DFT results

r2SCAN meta-GGA gives In4BSb5 [#44] a heat of formation of -0.02 eV/atom.
r2SCAN with spin–orbit coupling gives C1b MnNiSb a Mn orbital magnetic moment (spin quantization axis along a) of 0.017 Bohr magnetons, a Ni orbital magnetic moment (spin quantization axis along a) of 0.008 Bohr magnetons and a Sb orbital magnetic moment (spin quantization axis along a) of 0.002 Bohr magnetons.
rev-vdW-DF2 predicts that HfTiS3Se [#8] (+3.6% shear strain between [001] and [010]) (remark: doubtful: the gap is so narrow that the bands may be crossed or inverted) has a calculated Eg (direct) of 0.381 eV.
r2SCAN meta-GGA predicts that Sc6GeSe5 [C2/m] has an ε2^inter(0.5 eV) of 38, an ε2^inter(0.75 eV) of 9.0, an ε2^inter(1 eV) of 3.9, an ε2^inter(1.25 eV) of 2.6, an ε2^inter(1.5 eV) of 2.4 and an ε2^inter(2 eV) of 3.7.
r2SCAN meta-GGA predicts that PdAg [#141] has a ħω_p of 4.79 eV, a vF,rms of 7.31 ×10⁵ m/s, a λ × ρ0 of 17.5 ×10⁻¹⁶ Ω m², a lowest Drude plasma frequency of 4.62 eV, an ωp,max of 4.87 eV and a best-axis ρλ of 17.4 ×10⁻¹⁶ Ω m².
PBEsol ΔSCF, scaled to measurement predicts that Sr2LaAlO5 [#69] has an estimated E_abs (Ce³⁺, lowest 4f→5d) of 2.65 eV.
r2SCAN50 predicts that a neutral Cl monovacancy in NaGeCl3 [#161] (30-atom cell) (remark: doubtful) has a calculated maximum gap around the Fermi energy of 4.665 eV.
r2SCAN meta-GGA gives CrZrV2O6 [#146] an absolute ratio of negative- to positive-Grüneisen mode contributions to thermal expansion at room temperature, calculated with r²SCAN of 4 % and a mean linear thermal expansion coefficient at room temperature within the full quasi-harmonic approximation (r2SCAN) of 5.2 ppm/K.
LMBJ predicts that a neutral N interstitial in Hf3N2O3 [Cmc21] (32-atom cell) has a net spin magnetisation per cell of 1 Bohr magnetons and a largest local magnetic moment (spin contribution) of 0.312 Bohr magnetons.
r2SCAN meta-GGA predicts that MgGa2 [P63/mmc] has a wavelength of the reflectance dip of 500 nm and a R at the reflectance dip of 70 %.
r2SCAN meta-GGA gives CrCo2Ni [P4/mmm] a μ0M of 0.032 T and a spin polarization of the density of states at the Fermi level of 90 %.
r2SCAN+U and HSE06 predicts that RbVOF3 [Pbam] has an electronic contribution to the dielectric constant of 2.28, a lattice contribution to the static dielectric constant of 3.91, a RI of 1.51, an optical anisotropy Δn of 0.070, a below-gap reflectance of 0.041 and a clamped-ion polarisability of 6.92 Å³ per formula unit.
MEAM (force field) predicts that MnFe5Ni2 [I4/mmm] has an average volume per atom of 11.7 Å^3/atom.
r2SCAN+U gives CrNbO4 (chromium niobate) [#109] an E above hull of 8 meV/atom and a density of 5.30 g/cm^3.
r2SCAN meta-GGA predicts that ZrPt2Ag [P4/mmm] has an EFG tensor eigenvalue Vzz for Zr of 5.12 ×10²¹ V/m², a Zr quadrupolar asymmetry parameter ηQ of 0.00, a magnitude of the Zr quadrupole coupling constant of 21.8 MHz, a highest pure quadrupole resonance frequency of zirconium of 6.54 MHz, an EFG tensor eigenvalue Vzz for Ag of 10.4 ×10²¹ V/m² and an Ag quadrupolar asymmetry parameter ηQ of 0.00.
GGA-PBEsol predicts that CoCu2Al2 [#44] has a DOS within ~0.4 eV of EF of 0.496 states/eV per atom.
r2SCAN meta-GGA gives a random substitutional alloy of CuAlxB1−xSe2 (x = 0.75) [#122] a heat of mixing of 19.1 meV/atom, a regular-solution interaction parameter of 0.407 eV per shared site, a density of 4.98 g/cm^3 and an excess volume relative to Vegard's law of 0.0 %.
LDA (VWN) predicts that Hf2CrRh [#123] has a DOS within ~0.2 eV of EF of 0.850 states/eV per atom, an average vF of 2.949 10⁵ m/s and a largest local magnetic moment (spin contribution) of 0.000 Bohr magnetons.
r2SCAN meta-GGA gives BaAl2(P2O7)2 [#2] an EFG tensor eigenvalue Vzz for Ba of 15.3 ×10²¹ V/m², a Ba quadrupolar asymmetry parameter ηQ of 0.68, a magnitude of the Ba quadrupole coupling constant of 87.1 MHz, a highest pure quadrupole resonance frequency of barium of 46.8 MHz, an EFG tensor eigenvalue Vzz for Al of -0.36 ×10²¹ V/m² and an Al quadrupolar asymmetry parameter ηQ of 0.23.
MACE-MPA-0 (machine-learned potential) predicts that ThCuAsO [#129] has a B0 of 129 GPa.
r2SCAN meta-GGA predicts that Ca2NI [#194] has a 298 K rms displacement ⟨u_c²⟩^(1/2) of calcium atoms of 0.088 Å, a r.m.s. amplitude of thermal vibration of Ca transverse to the c-axis at T = 298 K of 0.092 Å, a 298 K rms displacement ⟨u_c²⟩^(1/2) of nitrogen atoms of 0.097 Å, a r.m.s. amplitude of thermal vibration of N transverse to the c-axis at T = 298 K of 0.091 Å, a 298 K rms displacement ⟨u_c²⟩^(1/2) of iodine atoms of 0.107 Å and a r.m.s. amplitude of thermal vibration of I transverse to the c-axis at T = 298 K of 0.091 Å.
r2SCAN meta-GGA gives Yb2Pb [#194] a resistivity–mean free path product along the worst axis of 64.2 ×10⁻¹⁶ Ω m².
r2SCAN meta-GGA gives Nb2RhPt [#123] a B0 of 244 GPa.
DD-RSH-CAM predicts that N on Te's site in AgZn2AlTe4 [I-42m] has a (0/-) CTL above the VBM of 0.05 eV and a (0/-) CTL below the CBM of 2.45 eV.
r2SCAN meta-GGA gives Zr2V2C3 [#12] a heat of formation of -0.81 eV/atom.
r2SCAN meta-GGA predicts that Sc5RhAu4 [#123] has an EFG tensor eigenvalue Vzz for Rh of -0.89 ×10²¹ V/m² and a Rh quadrupolar asymmetry parameter ηQ of 0.00.
r2SCAN+rVV10 gives trigonal Ag2F (10-10) deposited on tetragonal LaCuOS (101) a minimum interfacial distance of 2.24 Å and an interface dipole potential of 2.22 eV.
r2SCAN-L gives Zr6IrTe2 [#157] a DOS within ~0.4 eV of EF of 0.699 states/eV per atom.
r2SCAN meta-GGA gives InAlWO6 [#163] (at 300 K) a lattice contribution to the thermal conductivity along a within one grain of size 100 nm of 5.5 W/mK, an intragranular κ_lat along the b axis (grain size 100 nm) of 5.5 W/mK and a c-axis lattice thermal conductivity of a single 100 nm grain of 5.0 W/mK.
r2SCAN+D3(BJ) gives Ba2Sb2Se5 [#14] a direction-averaged hole mass mh (harmonic mean) of 0.635 m0.
r2SCAN meta-GGA gives Ra3In2O6 [#139] an E above hull of 0.0 meV/atom, a cohesive energy of the solid of 4.69 eV/atom, a density of 8.24 g/cm^3 and a formation enthalpy with spin-orbit coupling of -2.303 eV/atom.
GGA-PBEsol gives Sn3Ge8Pb [#156] a lowest optical phonon frequency at Γ (imaginary shown as negative) of 24.46 cm⁻¹.